Simulation summary

- CaIrO3-type MgGeO₃: DFT-HSE06 calculated electronic band gap 4.81 eV [observed: MgGeO3 (Pbca): optical gap 5.68 eV (polycrystal, 295 K, diffuse reflectance)]
- NbO-type MoN: DFT-HSE06 calculated electronic band gap 0.00 eV [observed: MoN (P63mc): band gap 0 eV (a metal, no gap)]
- hexagonal BaCuZn in P6₃/mmc, #194: DFT-r2SCAN calculated electronic band gap 0.00 eV
- cubic ReO₃, +1.5% uniaxial strain along [111], other dimensions held: DFT-HSE06 calculated electronic band gap 0.00 eV [observed: unstrained ReO3 (Pm-3m): band gap 0 eV (a metal, no gap)]
- orthorhombic HfPt₃Pd₄ in Immm, #71, (010) surface plane, 6.0 Å film: TM calculated electronic band gap 0.00 eV
- rhombohedral Zr₃N₄ in R3̄m, #166, -1.6% biaxial strain in the (0001) plane: evGW0@r2SCAN calculated electronic band gap 1.42 eV [observed: unstrained Zr3N4 (phase not stated): band gap 2.2 eV (approximate value)]
- orthorhombic Cs₃AuIBr in Imm2, #44: DFT-r2SCAN calculated electronic band gap 3.62 eV
- tetragonal Tl₄PbTe₃ in I4/mcm, #140: r2SCANh calculated electronic band gap 0.75 eV [observed: band gap 0.19 eV (tetragonal, single crystal, ellipsometry / UV-vis diffuse reflectance)]
- rhombohedral In₄SnS₈ in R3m, #160: DFT-HSE06 calculated electronic band gap 1.32 eV [observed: In4SnS8 (Fd-3m): band gap 2.0 eV (approximate)]
- tetragonal Sr₄Zr₃O₁₀ in I4/mmm, #139, +1% uniaxial strain along [100]: DFT-r2SCAN calculated electronic band gap 3.75 eV
- Rb2CsRuF6 in Fm-3m: WC calculated electronic band gap 0.00 eV
- orthorhombic CrAmO₃ in Pnma, #62: DFT-HSE06 calculated electronic band gap 2.81 eV
- MgZn3O4 in Pmmm: DFT-HSE06 calculated electronic band gap 3.10 eV [observed: Mg0.25Zn0.75O (alloy, wurtzite, P63mc): band gap 3.8 eV (film, 300 K, optical absorption)]
- tetragonal Sc₄Co in I4/m, #87: PBEsol+DMFT calculated electronic band gap 0.00 eV
- tetragonal CuMnGaTe₄ in P4₁22, #91: DFT-HSE06 calculated electronic band gap 0.00 eV
- La2GeBr2 in P-3m1: DFT-HSE06 calculated electronic band gap 0.68 eV